According to r2SCAN, harmonic, at constant volume, Cu2ZnSnS4 (space group I-42m) has a molar heat capacity at constant volume at 298 K (harmonic, r²SCAN) of 181.6 J/(mol K). In experiments on Cu2ZnSnS4 (I-4), the heat capacity is 190 J/(mol K) (polycrystal, 295 K, relaxation calorimetry).